| Crystal | Space group | System | Method | Remark | Result | expt. |
|---|---|---|---|---|---|---|
| RbTe2O6 | Fd-3m | - | r2SCAN | - | distance to the convex hull 13 meV per atom; atomisation energy per atom 3.74 eV/atom; DOS at EF 0.04 per eV per atom; γ_band 0.72 mJ/(mol K²); ρ_calc 5.15 g cm⁻³; E_form (SOC) -1.242 eV/atom | - |
| Cl3Eu | P21/m | - | r²SCAN+rVV10 | - | vibrational entropy S_vib at T = 50 K 16.4 J/(mol K); vibrational entropy S_vib at T = 100 K 50.8 J/(mol K); vibrational entropy S_vib at T = 200 K 106.4 J/(mol K); vibrational entropy S_vib at T = 298 K 143.6 J/(mol K); vibrational entropy S_vib at T = 600 K 211.6 J/(mol K); vibrational entropy S_vib at T = 1000 K 262.0 J/(mol K) | Cl3Eu (P63/m): standard entropy = 34.43 cal/(mol K) (S(298.15 K) - S(0), cryogenic calorimetry) |
| 2H-Si | - | - | r2SCAN | - | vibrational entropy S_vib at T = 50 K 0.7 J/(mol K); vibrational entropy S_vib at T = 100 K 3.8 J/(mol K); vibrational entropy S_vib at T = 200 K 11.7 J/(mol K); vibrational entropy S_vib at T = 298 K 18.8 J/(mol K); vibrational entropy S_vib at T = 600 K 34.1 J/(mol K); vibrational entropy S_vib at T = 1000 K 46.3 J/(mol K) | Si (Fd-3m): standard entropy = 18.7 J/(mol K) (298.2 K, heat capacity integration) |
| α-Ti | - | - | r2SCAN | - | constant-volume heat capacity (Cv, 50 K) 4.8 J/(mol K); constant-volume heat capacity (Cv, 100 K) 14.0 J/(mol K); constant-volume heat capacity (Cv, 200 K) 21.2 J/(mol K); constant-volume heat capacity (Cv, 298 K) 23.1 J/(mol K); constant-volume heat capacity (Cv, 600 K) 24.5 J/(mol K); constant-volume heat capacity (Cv, 1000 K) 24.8 J/(mol K) | heat capacity = 25 J/(mol K) (at STP) |
| AgFeSc4 | C2/c | - | r2SCAN | - | distance to the convex hull 69 meV per atom; atomisation energy per atom 4.01 eV/atom; DOS at EF 0.83 per eV per atom; γ_band 11.70 mJ/(mol K²); ρ_calc 4.54 g cm⁻³ | - |
| Sn3Sr5 | I4/mcm | - | r2SCAN | - | distance to the convex hull 4 meV per atom; atomisation energy per atom 3.10 eV/atom; DOS at EF 0.17 per eV per atom; γ_band 3.28 mJ/(mol K²); ρ_calc 4.33 g cm⁻³; E_form (SOC) -0.761 eV/atom | - |
| Ga8MgZn6 | R-3 | - | r2SCAN | - | distance to the convex hull 129 meV per atom; atomisation energy per atom 2.12 eV/atom; DOS at EF 0.30 per eV per atom; γ_band 10.6 mJ/(mol K²); ρ_calc 6.00 g cm⁻³ | - |
| SnV2 | I4/mmm | +2% biaxial strain in the (100) plane, other dimensions held | PBEsol+DMFT | - | coefficient of the T-linear term in the electronic heat capacity 6.534 mJ/(mol K²) | - |
| CsSSe2V | P-1 | (010) slab, 6.6 Å film | PBEsol+DMFT | - | coefficient of the T-linear term in the electronic heat capacity 4.860 mJ/(mol K²) | - |
| HfNbTa | Cm | - | PBEsol+DMFT | - | coefficient of the T-linear term in the electronic heat capacity 9.762 mJ/(mol K²) | - |
| FeB-type SiTi | Pnma | - | PBEsol+DMFT | - | coefficient of the T-linear term in the electronic heat capacity 1.350 mJ/(mol K²) | - |
| AlInSe2Te2Zn | P1 | - | r²SCAN+rVV10 | - | vibrational entropy S_vib at T = 50 K 43.4 J/(mol K); vibrational entropy S_vib at T = 100 K 108.5 J/(mol K); vibrational entropy S_vib at T = 200 K 205.1 J/(mol K); vibrational entropy S_vib at T = 298 K 268.8 J/(mol K); vibrational entropy S_vib at T = 600 K 387.1 J/(mol K); vibrational entropy S_vib at T = 1000 K 476.0 J/(mol K) | - |
| CuFr2I6Tl | Fm-3m | - | r²SCAN+rVV10 | - | distance to the convex hull 22 meV per atom; DOS at EF 0.38 per eV per atom; γ_band 9.0 mJ/(mol K²); ρ_calc 6.10 g cm⁻³; E_form (SOC) -0.877 eV/atom | - |
| Ga4La2Ni3Zn | P-4m2 | - | r2SCAN | - | distance to the convex hull 35 meV per atom; atomisation energy per atom 4.02 eV/atom; DOS at EF 0.77 per eV per atom; γ_band 18.2 mJ/(mol K²); ρ_calc 7.41 g cm⁻³ | - |
| MgP2Si | Pna21 | - | r2SCAN | - | constant-volume heat capacity (Cv, 50 K) 12.8 J/(mol K); constant-volume heat capacity (Cv, 100 K) 35.6 J/(mol K); constant-volume heat capacity (Cv, 200 K) 68.4 J/(mol K); constant-volume heat capacity (Cv, 298 K) 82.8 J/(mol K); constant-volume heat capacity (Cv, 600 K) 94.8 J/(mol K); constant-volume heat capacity (Cv, 1000 K) 98.0 J/(mol K) | - |
| Au2Ti3Zn4 | C2/m | - | r2SCAN | - | distance to the convex hull 23 meV per atom; atomisation energy per atom 3.32 eV/atom; DOS at EF 0.54 per eV per atom; γ_band 11.43 mJ/(mol K²); ρ_calc 9.40 g cm⁻³; E_form (SOC) -0.362 eV/atom | - |
| O6PbTa2 | Pnma | element: Pb | r²SCAN, harmonic, at constant volume | - | Cv (r2SCAN, harmonic, T = 298 K) 175.5 J/(mol K) | - |
| Ag2Br8NaPt | P2/m | - | r²SCAN+rVV10 | - | distance to the convex hull 21 meV per atom; atomisation energy per atom 2.71 eV/atom; DOS at EF 0.37 per eV per atom; γ_band 10.4 mJ/(mol K²); ρ_calc 5.53 g cm⁻³; E_form (SOC) -0.586 eV/atom | - |
| YPd2In2 | P4/nmm | - | r2SCAN | - | distance to the convex hull 111 meV per atom; atomisation energy per atom 4.10 eV/atom; DOS at EF 0.52 per eV per atom; γ_band 6.15 mJ/(mol K²); ρ_calc 8.26 g cm⁻³ | - |
| Cd2V2O7 | C2/m | - | r2SCAN | - | Grüneisen constant γ at 300 K 0.452; Cp at 300 K 208.3 J/(mol K); standard entropy at 298.15 K 250.1 J/(mol K) | heat capacity = 223 J/(mol K) (320 K, differential scanning calorimetry) |
| AlC4Ti3 | Pm-3m | - | r2SCAN | - | volume V at T = 300 K 10.16 Å³ per atom; crystal density (300 K) 4.47 g cm⁻³; B_static 244 GPa; bulk modulus B at 0 K 237 GPa; bulk modulus B at 300 K 235 GPa; isobaric heat capacity at 300 K 146.4 J/(mol K) | - |
| Al9LaSr2 | R-3m | - | r2SCAN | - | distance to the convex hull 41 meV per atom; atomisation energy per atom 3.62 eV/atom; DOS at EF 0.44 per eV per atom; γ_band 12.6 mJ/(mol K²); ρ_calc 3.57 g cm⁻³ | - |
| Ca3Ni6PtB2 | R-3m | - | r2SCAN | - | distance to the convex hull 0.0 meV per atom; atomisation energy per atom 4.83 eV/atom; DOS at EF 0.18 per eV per atom; γ_band 5.2 mJ/(mol K²); ρ_calc 7.01 g cm⁻³; E_form (SOC) -0.473 eV/atom | - |
| BiFeSbSc3Ti3 | P-62c | - | PBEsol+DMFT | - | coefficient of the T-linear term in the electronic heat capacity 58.770 mJ/(mol K²) | - |
| Ag7In2MgSn2 | I4/mmm | - | r2SCAN | - | distance to the convex hull 123 meV per atom; atomisation energy per atom 2.71 eV/atom; DOS at EF 0.34 per eV per atom; γ_band 9.5 mJ/(mol K²); ρ_calc 8.32 g cm⁻³; E_form (SOC) 0.048 eV/atom | - |
| Ba3Al2N4 | Pnna | - | r2SCAN | - | vibrational entropy S_vib at T = 50 K 29.7 J/(mol K); vibrational entropy S_vib at T = 100 K 78.3 J/(mol K); vibrational entropy S_vib at T = 200 K 160.2 J/(mol K); vibrational entropy S_vib at T = 298 K 225.9 J/(mol K); vibrational entropy S_vib at T = 600 K 363.6 J/(mol K); vibrational entropy S_vib at T = 1000 K 473.4 J/(mol K) | - |
| cotunnite (PbCl2) | Pnma | - | PET-OMAD-S (machine-learned potential) | - | minimum optical phonon frequency ω_min at the Γ point (imaginary modes negative) 23.17 cm⁻¹; mean linear expansion coefficient α at 300 K 24.25 ppm/K; Grüneisen constant γ at 300 K 1.171; Cp at 300 K 74.55 J/(mol K); standard entropy at 298.15 K 136.11 J/(mol K) | linear thermal expansion coefficient = 31 10⁻⁶/K (293 to 393 K), heat capacity = 77.1 J/(mol K) (298 K), standard entropy = 136 J/(mol K) (298.15 K, evaluated compilation) |
| GaAl2Te3 | C2/m | - | first-order quasi-harmonic phonons in HSE06+D3 (with r²SCAN's k-mesh correction) | relaxed again to an a axis 10% shorter than its try's | HSE06 direction-averaged linear CTE at 300 K 9.1 ppm/K; thermodynamic Grüneisen parameter at 300 K calculated with the HSE06 hybrid functional 0.52; constant-pressure heat capacity Cp at 300 K (HSE06) 139.2 J/(mol K); HSE06 thermal pressure coefficient at 300 K 0.68 MPa/K | - |
| CoTe2V | Cmce | - | r²SCAN+rVV10 | - | distance to the convex hull 115 meV per atom; atomisation energy per atom 4.03 eV/atom; DOS at EF 0.37 per eV per atom; γ_band 3.48 mJ/(mol K²); ρ_calc 6.80 g cm⁻³; E_form (SOC) -0.289 eV/atom | - |
| Al4CaLa | F-43m | - | r2SCAN | - | distance to the convex hull 17 meV per atom; atomisation energy per atom 3.83 eV/atom; DOS at EF 0.61 per eV per atom; γ_band 8.64 mJ/(mol K²); ρ_calc 3.63 g cm⁻³ | - |
| Mg3HgS4 | Pmn21 | - | r2SCAN | - | constant-volume heat capacity (Cv, 50 K) 47.2 J/(mol K); constant-volume heat capacity (Cv, 100 K) 97.6 J/(mol K); constant-volume heat capacity (Cv, 200 K) 156.8 J/(mol K); constant-volume heat capacity (Cv, 298 K) 177.6 J/(mol K); constant-volume heat capacity (Cv, 600 K) 193.6 J/(mol K); constant-volume heat capacity (Cv, 1000 K) 197.6 J/(mol K) | - |
| EuHNiP | P4/nmm | - | r2SCAN | - | distance to the convex hull 0.0 meV per atom; atomisation energy per atom 4.05 eV/atom; DOS at EF 0.71 per eV per atom; γ_band 6.68 mJ/(mol K²); ρ_calc 6.82 g cm⁻³ | - |